{"formula": "BPt3Th", "sg": "#99", "xc": "isotropic Eliashberg theory in PBEsol", "isotropic Eliashberg Tc [K]": 0.5}
{"formula": "Br5Sn2Tl", "sg": "#140", "xc": "HSE06+D3", "calculated bandgap [eV]": 3.00}
{"formula": "ordered In0.5Ga0.5N", "sg": "#115", "xc": "SevenNet-l3i5+D3(BJ) (machine-learned potential)", "average volume per atom [Å3/atom]": 13.5}
{"formula": "Ni3S2Y2", "sg": "#166", "case": "on the lattice of Ni3In2S2", "xc": "DFT (r2SCAN)", "electron-phonon resistivity at 300 K [micro-ohm cm]": 24.9}
{"formula": "Cl2TaTe2", "sg": "#2", "xc": "r2SCAN+rVV10", "calculated bandgap [eV]": 0.36}
{"formula": "Hf3TiO8", "sg": "I-42m", "xc": "DFT (r2SCAN)", "crystal density [g/cc]": 9.04, "decomposition energy (negative if stable) [meV per atom]": 35, "cohesive energy [eV/atom]": 7.52}
{"formula": "rock-salt CTa", "experimental value": "plasma energy 7.9 eV (fit to optical phase data)", "xc": "DFT (r2SCAN)", "density of electronic states g(E) within roughly 0.4 eV on either side of the Fermi level [states/eV per atom]": 0.301, "orientationally averaged unscreened plasma frequency [eV]": 8.435, "ρ0λ averaged over transport directions [10⁻¹⁶ Ω m²]": 7.006}
{"formula": "KHSO5·H2O", "sg": "#15", "xc": "G0W0 with the Bethe-Salpeter equation (from r2SCAN)", "calculated optical gap E_opt from G_0W_0 plus the Bethe-Salpeter equation [eV]": 5.71, "lowest G₀W₀-BSE excitation energy at Q = 0 [eV]": 5.71, "calculated Eb of the optical-gap exciton [eV]": 3.83}
{"formula": "HgK2Te2", "sg": "#139", "xc": "hybrid DFT (HSE06)", "calculated minimum direct band gap [eV]": 2.42}
{"formula": "Cu2S4W", "sg": "#111", "xc": "r2SCAN+D4", "crystal density [g/cc]": 4.80, "decomposition energy (negative if stable) [meV per atom]": 36}
{"formula": "Br6LiMnRu", "sg": "#149", "xc": "r2SCAN+U+rVV10", "crystal density [g/cc]": 4.55, "decomposition energy (negative if stable) [meV per atom]": 37}
{"formula": "Ca3Cu2N3", "sg": "I4/mmm", "xc": "DFT-PBE", "formation energy [eV/atom]": -0.54}